## B2 RuTi, at 9 gigapascals
DFT (PBE) results
density of states within about 0.2 eV of the Fermi energy: 0.268 states/eV per atom
mean magnitude of the group velocity on the Fermi surface: 6.656 10⁵ m/s

## Al₂CuHgO₄ (P6̄m2)
SevenNet-l3i5 (machine-learned potential) results
C44: 15.13 GPa
isotropic Poisson ratio (VRH): 0.340

## Mo₃NaTe₉ (Cm)
r2SCAN+rVV10, from the Fermi surface results
⟨ħω_p⟩: 1.85 eV

## corundum-type In₂O₃ (R3̄c), (0001) in-plane biaxial strain of +2%
DFT (PBE) results
remark: doubtful
static dielectric constant κ: 15.1

## NiAs-type SnCu (P63/mmc), +2.4% biaxial strain in the (0001) plane
SevenNet-l3i5 (machine-learned potential) results
mean atomic volume: 19.8 Å³ per atom
lab value: unstrained SnCu (P63/mmc): volume = 19.33 Å³/atom (diffraction)

## Mn3Fe4Pd8Al9 (P4/mmm)
DFT (r2SCAN) results
crystallographic density D_x: 7.52 g/cm³
energy relative to the most stable decomposition products: 73 meV/atom
cohesion energy: 4.47 eV/atom
electronic density of states at the Fermi level N(E_F): 0.33 per eV per atom

## L12 Ni₃Ge
DFT-LDA results
remark: doubtful: the average over energy may be far from the value at the Fermi level itself, and can even change the other way
density of states within about 0.2 eV of the Fermi energy: 0.554 states/eV per atom
mean magnitude of the group velocity on the Fermi surface: 1.495 10⁵ m/s

## GaZnSc₆O₂ (Fm3̄m)
DFT (r2SCAN) results
crystallographic density D_x: 4.44 g/cm³
cohesion energy: 5.00 eV/atom
electronic density of states at the Fermi level N(E_F): 0.47 per eV per atom

## BiTlRb₂F₆ (I4/m)
the Bethe-Salpeter equation (on r2SCAN's bands) results
Bethe-Salpeter binding energy E_b of the first singlet exciton: 0.953 eV
energy of the first bright exciton relative to the lowest singlet exciton: 0.000 meV
first bright exciton's total oscillator strength: 3.21 per nm³
polarization-maximized oscillator strength of the lowest bright excitonic transition: 9.6 per nm³
singlet–triplet exchange splitting of the lowest exciton: 594.2 meV

## Sn₃Pt₂NiMg₃ (P3m1)
DFT (r2SCAN) results
chroma C*: 15
CIE L*: 79
a* (+ red, − green): -1
yellowness (b*): 15
lowest principal plasma energy: 2.97 eV
planar-surface α_s: 38 %

## rock-salt PbTe (Fm3̄m), at 2 gigapascals
hybrid DFT (HSE06) results
theoretical energy band gap: 0.99 eV
lab value: PbTe (Fm-3m) at ambient pressure: band gap = 0.3 eV (298 K)

## Na4LiAlS4 (I222)
hybrid DFT (HSE06) results
theoretical lowest direct bandgap: 4.20 eV
crystallographic density D_x: 2.02 g/cm³
energy relative to the most stable decomposition products: 5 meV/atom

## CdO (P42/mnm)
hybrid DFT (HSE06) results
mean atomic volume: 17.1 Å³ per atom
lab value: CdO (Fm-3m): volume = 12.95 Å³/atom (diffraction)

## CdY₂O₄ (Fd3̄m)
DFT (r2SCAN) results
E_f: -3.04 eV/atom

## PtLa₂Si₃ (P6/mmm)
DFT (r2SCAN) results
crystallographic density D_x: 7.01 g/cm³
energy relative to the most stable decomposition products: -75 meV/atom
cohesion energy: 5.69 eV/atom
electronic density of states at the Fermi level N(E_F): 0.50 per eV per atom

## IrO₂ (P4₂/mnm)
DFT (r2SCAN) results
mean atomic volume: 10.6 Å³ per atom
lab value: volume = 10.68 Å³/atom (diffraction)

## In₂RbCl₂F₅ (I4/mmm)
r2SCAN+rVV10 results
E_f: -2.50 eV/atom

## marcasite FeS₂ (Pnnm), uniaxial strain ε = +1.5% along [001]
DFT (PBEsol) results
unit-cell parameter a: 4.346 Å
cell length b: 5.332 Å
c lattice constant: 3.397 Å
crystallographic density D_x: 5.062 g/cm³
mean nearest-neighbour distance: 2.194 Å
shortest Fe nearest-neighbour distance: 2.194 Å
lab value: FeS2 (Pnnm): a = 4.445, b = 5.425, c = 3.386 Å (diffraction, on the paper's own axes); unstrained FeS2 (marcasite, Pnnm): density = 4.9 g/cm³ (specific gravity)

## U₅Si₃O (P6₃/mcm)
DFT (r2SCAN) results
net magnetic moment μ: 0.26 μ_B/atom

## ScCsSiO₄ (F4̄3m)
DFT (r2SCAN) results
ion-clamped dielectric constant (r²SCAN): 2.57

## LiF (Fm-3m), -1% biaxial strain in the (111) plane
PET-MAD-S 1.6 (machine-learned potential) results
mean atomic volume: 7.9 Å³ per atom
lab value: unstrained LiF (Fm-3m): volume = 8.17 Å³/atom (diffraction)

## AgNi₄La (F4̄3m)
DFT (r2SCAN) results
max. atomic moment: 0.44 μ_B
saturation magnetization: 0.19 T
absolute spin polarisation at the Fermi level: 60 %
energy of the lowest non-ferromagnetic order relative to the ferromagnetic state: 16 meV per magnetic atom

## Σ5(310) Ir bicrystal with Y at the boundary
VASP (PBEsol) results
grain boundary energy (GBE): -0.125 J m-2
segregation energy E_seg: -2.87 eV per solute
E_seg (weakest-bound solute): -2.87 eV
GB expansion: 1.17 Å

## TaZrC₂ (R3̄m)
DFT (PBEsol) results
density of states within about 0.2 eV of the Fermi energy: 0.285 states/eV per atom
mean magnitude of the group velocity on the Fermi surface: 7.267 10⁵ m/s
Voigt–Reuss–Hill shear modulus: 205.4 GPa
Young's modulus (Voigt–Reuss–Hill average): 498.2 GPa
C11: 549.8 GPa
C12: 143.2 GPa

## LuAgBi2 (P4/nmm)
isotropic Eliashberg theory in PBEsol results
superconducting critical temperature T_c from the isotropic Eliashberg equations: 0.0 K

## ThGeSi (I-4m2), no spin
r2SCAN+rVV10 results
crystallographic density D_x: 8.59 g/cm³
cohesion energy: 5.69 eV/atom
electronic density of states at the Fermi level N(E_F): 0.693 per eV per atom

## zinc-blende GaAs (F4̄3m)
r2SCAN+rVV10 results
crystallographic density D_x: 5.34 g/cm³
energy relative to the most stable decomposition products: -441 meV/atom
cohesion energy: 3.49 eV/atom
lab value: density = 5.32 g/cm³ (semi-insulating), cohesive energy = 3.26 eV per atom (bulk 3D crystal)

## BiLuO₄ (P2/c)
DFT (PBE) results
crystallographic density D_x: 9.46 g/cm³
energy relative to the most stable decomposition products: 19 meV/atom
cohesion energy: 5.15 eV/atom

## CoNiAl2 (P21), (001) surface, 13.7 Å film
vdW-DF2 results
work function Φ: 4.38 eV

## ClO₂F₇ (C2)
r2SCAN+rVV10 results
mean atomic volume: 13.7 Å³ per atom

## Rh₂CaB₂N (I4/mmm)
DFT (r2SCAN) results
theoretical energy band gap: 0.00 eV

## LaTe₃ (Cmcm), two-dimensional structure, 2 layers thick
PBE+D4 results
remark: doubtful
density of states within about 0.2 eV of the Fermi energy: 0.249 states/eV per atom